Calculations on Mo3Ir (space group Pm-3n) with r²SCAN yield a lowest optical phonon frequency at Γ (imaginary shown as negative) of 87.82 1/cm, a linear CTE α<sub>avg</sub> (300 K) of 7.232 10⁻⁶/K, an overall Grueneisen parameter (T = 300 K) of 2.477, a C<sub>p</sub>(300 K) of 99.36 J/(mol K) and an entropy at 298.15 K of 143.72 J/(mol K).

Calculations on zincblende Ge<sub>0.5</sub>Si<sub>0.5</sub> with r2SCAN, quasi-harmonic to first order, at constant pressure, with the electrons' part, if any yield a heat capacity at constant pressure at 300 K (r2SCAN) of 21.5 J/(mol K).

With r2SCAN+rVV10, we obtain for SrCa5Se6 (space group C2/m) a heat capacity at constant volume (50 K) of 94 J/(mol K), a heat capacity at constant volume (100 K) of 206 J/(mol K), a heat capacity at constant volume (200 K) of 270 J/(mol K), a heat capacity at constant volume (298 K) of 286 J/(mol K), a heat capacity at constant volume (600 K) of 296 J/(mol K) and a heat capacity at constant volume (1000 K) of 298 J/(mol K).

With r²SCAN, we obtain for Ca4PdAu2 (space group R-3m) an E_above_hull of 44 meV/atom, an E<sub>coh</sub> of 3.45 eV per atom, a N(E<sub>F</sub>) of 0.62 per eV per atom, a γ<sub>band</sub> of 10.29 mJ/(mol K²), a theoretical density of 6.02 g/cc and a formation energy with SOC of -0.699 eV per atom.

Calculations on Sc8Te (space group I4/mmm) with PBEsol, harmonic yield a ratio of upper to lower edge frequency of the lowest phonon band gap (PBEsol, 1 if no gap) of 1, a harmonic ZPVE at the GGA-PBEsol level of 27.9 meV/atom and a harmonic lattice entropy at 298 K from PBEsol phonons of 315.0 J/(mol K).

Calculations on CaNi<sub>2</sub>As<sub>2</sub> (space group I4/mmm, #139) (lattice fixed to that of CaRu<sub>2</sub>As<sub>2</sub>) with PBEsol+DMFT yield a γ of 7.520 mJ/(mol K²). Experiment gives CaNi2As2 (I4/mmm) a Sommerfeld coefficient of 9.3 mJ/(mol K²) (from 2 to 10 K, from the heat capacity, on a single crystal).

With r²SCAN, we obtain for In<sub>2</sub>Al<sub>2</sub>AsBi<sub>3</sub> (space group P-4m2, #115) a lowest optical phonon frequency at Γ (imaginary shown as negative) of 18.96 1/cm, a linear CTE α<sub>avg</sub> (300 K) of 4.993 10⁻⁶/K, an overall Grueneisen parameter (T = 300 K) of 0.583, a C<sub>p</sub>(300 K) of 190.16 J/(mol K) and an entropy at 298.15 K of 333.20 J/(mol K).

With PBEsol+DMFT, we obtain for BaTiSe<sub>3</sub> (space group Pm-3m, #221) a γ of 3.420 mJ/(mol K²).